Calculated properties

trigonal calcium thorium iodide Ca2ThI6 [P3m1] by r2SCAN+rVV10 (remark: the crystal is unstable) -> energy to give off solid I 1.70 eV per atom
rhombohedral Ba2SbBr [R-3m] by r2SCAN+rVV10 -> density 4.76 g/cm³, energy above competing phases 12 meV/atom, cohesive energy 3.98 eV/atom
monoclinic Sn3SeS2 [P21/c] by DFT-HSE06 -> theoretical least direct gap 1.37 eV, theoretical band gap with spin-orbit coupling 1.29 eV
cubic barium strontium titanium oxide BaSrTi2O6 [Fm-3m] by DFT-HSE06 -> theoretical least direct gap 3.31 eV, density 5.67 g/cm³, energy above competing phases 13 meV/atom; vs measured: BaSrTi2O6 (alloy, Pm-3m): smallest direct gap = 3.96 eV (film, optical transmittance)